Within r²SCAN, La₆CN₃F₂ [C2/m] is found to have an electric field gradient Vzz at C of -0.71 ×10²¹ V/m², an EFG asymmetry parameter η at the C site of 0.11, an electric field gradient Vzz at F of 0.24 ×10²¹ V/m² and an EFG asymmetry parameter η at the F site of 0.24.
LaCoAg [Pmma] was studied in r²SCAN, where its mean atoms-in-molecules (AIM) charge on La equals 1.43 e, its mean atoms-in-molecules (AIM) charge on Co equals -0.75 e and its mean atoms-in-molecules (AIM) charge on Ag equals -0.68 e.
Ca2CdO3 [I4/mmm] was studied in derived from G0W0@HSE06, where its G0W0 correction to the HSE06 band gap equals 0.73 eV.
Within r²SCAN, SnNbZr₂ [P4/mmm] is found to have a per-atom electron population of the occupied Zr(4d) states of 3.1, a Zr 4d-band center vs. EF (occupied states) of -1.57 eV, a per-atom electron population of the occupied Nb(4d) states of 4.4, a Nb 4d-band center vs. EF (occupied states) of -1.18 eV, a per-atom electron population of the occupied Sn(5s) states of 1.3 and a Sn 5s-band center vs. EF (occupied states) of -8.04 eV.
Within r²SCAN, ScAlN2 [Pmmn] is found to have a calculated VBM–CBM gap of 1.28 eV.
Rb2HgSnSe4 [I-42m] (on the lattice of K2HgSnSe4) was studied in HSE, where its calculated VBM–CBM gap equals 2.49 eV.
Within a Pourbaix diagram (r2SCAN, with tabulated energies of ions and oxides), MoYO₃ [Pnma] (pH: 7) is found to have a ΔG_pbx (pH 7, 1.23 V) of 0.83 eV per atom, a mole fraction of constituent elements other than O and H leached or evolved as gas at 1.23 V, pH 7 of 100 % and a volume ratio of oxygen-containing solid products to the parent phase at pH 7 and 1.23 V of 0.0.
Within r²SCAN, the (100) surface plane of MgSeO₄ [I4̄] (13.5 Å film) is found to have a surface energy of 0.42 J/m².
CuPd₄Fe₃ [P4/mmm] was studied in r²SCAN, where its maximum atomic magnetic moment μ_max equals 3.44 μB, its magnetisation μ0M equals 1.18 T, its unsigned degree of spin polarisation at EF equals 50 % and its energy of the lowest non-ferromagnetic order relative to the ferromagnetic state equals 51 meV per magnetic atom.
PaNa₇O₆ [R3] was studied in r²SCAN, where its ΔEf equals -2.12 eV per atom.
Within PET-OMAD-S+D3(BJ) (machine-learned potential), K4Cu4SeS3 [Imm2] (-1.2% biaxial strain in the (010) plane) (remark: without LO-TO splitting) is found to have a highest optical phonon frequency at Γ of 361 cm⁻¹.
Within optB88-vdW, Sr₂OS [R3̄m] is found to have a mean atomic volume of 22.0 A^3/atom.
TaMnGa [Imma] was studied in r²SCAN, where its largest on-site spin moment (sphere-integrated) equals 3.06 μB and its energy change from the most favourable altermagnetic order to the most favourable competing order equals -28 meV per magnetic atom.
CrMnF₄ [P2₁/c] was studied in r2SCAN+U, where its energy offset ΔE to the next same-spin valence band equals 0.87 eV.
Within r²SCAN, RhRuHfGe [I4̄m2] is found to have a per-atom electron population of the occupied Ge(4s) states of 1.3, a Ge 4s-band center vs. EF (occupied states) of -9.94 eV, a per-atom electron population of the occupied Ge(4p) states of 2.8 and a Ge 4p-band center vs. EF (occupied states) of -4.52 eV.
Within r2SCAN+rVV10, In₅Te₆ [C2/m] is found to have a lowest E_f (antisite pair) of 1.89 eV.